r2SCAN predicts that defect chalcopyrite CdGa2Te4 in I-4, no. 82 has a volume of 32.8 Å³/atom. Experiment gives it a volume of 31.32 Å³/atom (diffraction).
r²SCAN+D3(BJ)+SOC gives orthorhombic Hf2TaSn in Ama2, no. 40 a volume of 20.2 Å³/atom.
r²SCAN+U predicts that Li3Mn3Ti2O10 in P-1 has a volume of 10.4 Å³/atom.
MACE-MPA-0 (machine-learned potential) gives tetragonal SrRhSn in P4/nmm, no. 129 a volume of 27.4 Å³/atom.
r2SCAN gives TiBeB in Imma a volume of 9.8 Å³/atom.
r2SCAN predicts that orthorhombic RuIrO4 in Cmmm, no. 65 has a volume of 10.5 Å³/atom.
vdW-DF-cx predicts that tetradymite-type Sb2Te2Se has a volume of 30.1 Å³/atom. As measured, it has a volume of 30.32 Å³/atom (302 K, diffraction).
HSE06 predicts that trigonal ordered In0.25Ga0.375Al0.375As in P3m1, no. 156 (P3m1 configuration, 0% heteroatomic pairs) has a volume of 24.2 Å³/atom.
r2SCAN gives tetragonal Zn2SnS4 in I-42m, no. 121 a volume of 22.5 Å³/atom.
r2SCAN gives TiNiAs in P-62m a volume of 13.7 Å³/atom.
r2SCAN predicts that Fe2Co2Ga in R-3m has a volume of 11.7 Å³/atom.
r2SCAN predicts that trigonal Mg2Ga2O5 in P-3m1, no. 164 has a volume of 10.8 Å³/atom.
r2SCAN gives trigonal In5Nb2S4 in P-3m1, no. 164 a volume of 22.8 Å³/atom.
r2SCAN predicts that orthorhombic Ho3GaS6 in Cmc21, no. 36 has a volume of 22.5 Å³/atom.
r²SCAN+U+rVV10 gives monoclinic Ni(NH3)4(NO2)2 in C2/m, no. 12 a volume of 8.0 Å³/atom.
PBEsol predicts that monoclinic ordered Sc0.4In0.4Ga0.2N in C2/m, no. 12 has a volume of 11.4 Å³/atom.